Simulation summary

- NaSnN (sodium tin nitride) (P63mc): r2SCAN and r2SCAN+rVV10 (remark: signs depend on the cell's orientation) r51 0.78 pm/V, r33 -0.12 pm/V, r13 0.00 pm/V
- Mn2Pr3Sb3O14 (R-3m): r2SCAN+U shifted to the HSE06 gap (remark: 4f levels left out) calculated absorption onset relative to the band gap 0.95 eV, photon energy at which the direct absorption coefficient reaches 10 μm⁻¹ 5.00 eV, direct contribution to the absorption coefficient at 589 nm 0.00 per μm, photovoltaic efficiency limit of a 0.5 μm film from direct optical transitions 3.6 %
- Mg3TeSe2 (Cc), Mg vacancy (VMg), 4a site at x = 0.03, y = 0.41, z = 0.02, growth conditions giving the lowest defect formation energy: r2SCAN+rVV10 with HSE06 band edges defect formation energy at mid-gap 2.12 eV
- MgPd3Al9 intermetallic (C2/m): r2SCAN meta-GGA PDOS(EF) of palladium 4d orbitals per eV per atom of Pd 0.13, PDOS(EF) of aluminum 3p orbitals per eV per atom of Al 0.19
- Fm-3m SnTe(100) on Fd-3m Si(111), fit 2: r2SCAN+rVV10 with HSE06 band edges valence band offset (SnTe relative to Si) 0.546 eV, conduction band offset (SnTe relative to Si) -0.315 eV; vs lab value: the interface of Si with SnTe: valence band offset 0.1 eV (SnTe's edge is the higher, film, 80 to 180 K, p-Si substrate, thin Te layer at interface, I-V activation energy)
- La8CoRuRh2 intermetallic (P2/m), (010) slab, top layer a half layer of La2Co, then La2Rh: r2SCAN meta-GGA WF 2.52 eV
- langasite-type lanthanum gallogermanate: r2SCAN meta-GGA B/G 2.90, speed of sound (longitudinal) 6.02 km s⁻¹, shear-wave speed cs 2.92 km s⁻¹, average sound velocity 3.28 km s⁻¹, Debye characteristic temperature 417 K, κ_min 1.2 W/mK
- sinoite (disilicon dinitride oxide), B-B pair (BSi–BSi): PBE0 (remark: the host may rearrange around B_Si–B_Si(+1); the host may rearrange around B_Si–B_Si(0)) ε(+/0) − Ev 1.46 eV
- C2/c BiO2(100) on 4H SiC(11-20): r2SCAN+rVV10 with HSE06 band edges valence band offset (BiO2 relative to SiC) -1.01 eV, conduction band offset (BiO2 relative to SiC) -1.84 eV
- VW3(PO4)6 (P1): r2SCAN+U elastic stiffness C11 124 GPa, elastic stiffness C12 21.2 GPa, elastic stiffness C13 51.4 GPa, elastic stiffness C22 109 GPa, elastic stiffness C23 46.5 GPa, elastic stiffness C33 76.5 GPa
- ZrPt7 intermetallic (I4/mmm): r2SCAN meta-GGA CIELAB lightness 84, CIELAB a* 1, CIE b* 8, CIELAB chroma C* 8
- RaGa2Br8 (radium gallium bromide) (C2/m): r2SCAN+rVV10 calculated minimum direct band gap with spin-orbit coupling 3.46 eV
- orthorhombic silver gallium sulfide: r2SCAN meta-GGA calculated bandgap 1.71 eV; vs lab value: AgGaS2 (Pna21): band gap 2.7 eV (nanostructure, 295 K, optical absorption)
- CaCuGa intermetallic (Imm2): r2SCAN meta-GGA (remark: metallic, and in good metals electrons carry most of the heat) B/G 1.88, speed of sound (longitudinal) 4.63 km s⁻¹, shear-wave speed cs 2.58 km s⁻¹, average sound velocity 2.87 km s⁻¹, Debye characteristic temperature 318 K, κ_min 0.75 W/mK
- Y8GeBi3Te4 (R-3m): r2SCAN+rVV10 volume-normalised absorption cross-section of a small spherical particle in water over 400–700 nm 12 μm²/μm³, volume-normalised absorption cross-section of a small spherical particle in water over 700–1350 nm 11 μm²/μm³
- Al2AgCuC2O2Cl8 (P1), +0.75% strain applied along the [010] axis: DD-RSH-CAM calculated Eg^dir 8.392 eV
- Zr2TiAl3 intermetallic (P63/mmc): rev-vdW-DF2 electronic density of states near the Fermi level (within about 0.4 eV) 0.963 states/eV per atom
- ScCo2In intermetallic (Pmma): r2SCAN meta-GGA DOS(EF) 0.54 per eV per atom
- Sc2RhZn intermetallic (Pmma): r2SCAN meta-GGA elastic stiffness C44 60.4 GPa, elastic stiffness C55 35.7 GPa, elastic stiffness C66 66.0 GPa
- TeSe (P1), 600 K: r2SCAN+rVV10 κL along a 0.65 W/mK, phonon thermal conductivity along b 0.58 W/mK, lattice thermal conductivity along the c axis 1.3 W/mK
- HfZr3Cl8 (R3m): HSE06+D3 frequency of the lowest Γ-point optical mode (negative values denote imaginary frequencies) 130.1 cm⁻¹
- MgHfPd intermetallic (P4/nmm), (001) slab: RPBE adsorption energy of atomic hydrogen at the GGA-RPBE level -0.07 eV, RPBE-calculated adsorption energy E_ads for CO -0.49 eV, energy of adsorption of H minus that of CO using the Hammer–Hansen–Nørskov revised PBE (RPBE) functional 0.43 eV
- CdMgSn2Pb2Te6 (C2): DFT (PBEsol) formation energy -0.38 eV atom⁻¹
- wurtzite beryllium oxide: AMSET (on r2SCAN's bands) μe in the photodiode 463.5 cm²/Vs, μp in the photodiode 131.6 cm²/Vs